Simulation summary

RuIrO<sub>4</sub> (I4<sub>1</sub>md) by r2SCAN -> maximum spin moment within an atomic sphere 0.68 Bohr magnetons, splitting between spin-up and spin-down bands averaged over the top 1 eV of filled states 0.102 eV, splitting between spin-up and spin-down bands averaged over the bottom 1 eV of empty states 0.11 eV, maximum current spin polarization 72 %, min E(other magnetic orders) − min E(altermagnetic orders) 25 meV per magnetic atom
SrNi<sub>2</sub>(AsO<sub>4</sub>)<sub>2</sub>·2H<sub>2</sub>O (C2/m) by r2SCAN+U -> maximum spin moment within an atomic sphere 1.72 Bohr magnetons, min E(other magnetic orders) − min E(altermagnetic orders) -3.5 meV per magnetic atom
manganese(IV) fluoride (P2<sub>1</sub>/c) by r2SCAN+U+rVV10 -> maximum spin moment within an atomic sphere 2.35 Bohr magnetons, min E(other magnetic orders) − min E(altermagnetic orders) -0.2 meV per magnetic atom
Sc6Fe2Au (Immm) by r2SCAN -> maximum spin moment within an atomic sphere 2.14 Bohr magnetons
Cs<sub>3</sub>La<sub>2</sub>NpSe<sub>6</sub> (C2/m) by r2SCAN+rVV10 -> maximum spin moment within an atomic sphere 3.75 Bohr magnetons
Na2ScPaTe4 (P2/m) by r2SCAN+rVV10 -> maximum spin moment within an atomic sphere 1.33 Bohr magnetons
MgHfCoNi (F-43m) by r2SCAN -> maximum spin moment within an atomic sphere 1.39 Bohr magnetons
MnHfSe<sub>3</sub> (Ama2) by r2SCAN+rVV10 -> maximum spin moment within an atomic sphere 4.23 Bohr magnetons, min E(other magnetic orders) − min E(altermagnetic orders) -4.4 meV per magnetic atom
SrIrO3 (Cmcm) by r2SCAN -> maximum spin moment within an atomic sphere 0.40 Bohr magnetons, min E(other magnetic orders) − min E(altermagnetic orders) -16 meV per magnetic atom
MgNb<sub>4</sub>VO<sub>12</sub> (P1) by r2SCAN+U -> maximum spin moment within an atomic sphere 2.06 Bohr magnetons
LaPuN<sub>2</sub>I (P2<sub>1</sub>/m) by r2SCAN -> maximum spin moment within an atomic sphere 3.55 Bohr magnetons
ZrMn<sub>6</sub>Ge<sub>6</sub> (P6/mmm) by r2SCAN -> maximum spin moment within an atomic sphere 2.44 Bohr magnetons, min E(other magnetic orders) − min E(altermagnetic orders) -204 meV per magnetic atom [lab value: ordered moment 2.06 μB (for Mn, 300 K, neutron powder diffraction)]